Calculated properties

| crystal | space group | case | measured | theory | remark | mean atomic volume [Å3/atom] |
|---|---|---|---|---|---|---|
| MnCu2Sb | P4/mmm, No. 123 | - | - | DFT (r2SCAN) | - | 15.2 |
| NbCa2N3 | C2/c, No. 15 | - | - | DFT (r2SCAN) | - | 15.7 |
| Y3La | Cmcm, No. 63 | - | - | DFT (r2SCAN) | - | 35.0 |
| Al4GeO4 | Cmc21, No. 36 | - | - | DFT (PBEsol) | - | 15.6 |
| FeN | I4/mmm | - | FeN (F-43m): volume 9.99 Å³/atom (diffraction) | PET-OMat-S (machine-learned potential) | - | 8.2 |
| Ni4Co2Fe3Mn | Pmm2, No. 25 | - | - | DFT (PBEsol) | doubtful | 10.6 |
| NbV2TiO8 | P2/m, No. 10 | at 7.5 GPa | - | DFT (PBEsol) | - | 10.1 |
| (C16H17ONSe)(C16H17O2N) | P1, No. 1 | - | - | r2SCAN+D4 | - | 8.8 |
| HfZn3O5 | Pc, No. 7 | - | - | DFT (r2SCAN) | - | 11.6 |
| Zn2PtMg | I4/mmm, No. 139 | - | - | DFT (PBEsol) | - | 14.5 |
| CoScNa2O4 | P2/m, No. 10 | - | - | DFT (r2SCAN) | - | 10.5 |
| L12 PtFe3 | Pm-3m, No. 221 | (110)-plane biaxial strain: +1.2% | unstrained PtFe3 (Pm-3m): volume 14.49 Å³/atom (diffraction) | hybrid DFT (HSE06) | - | 13.4 |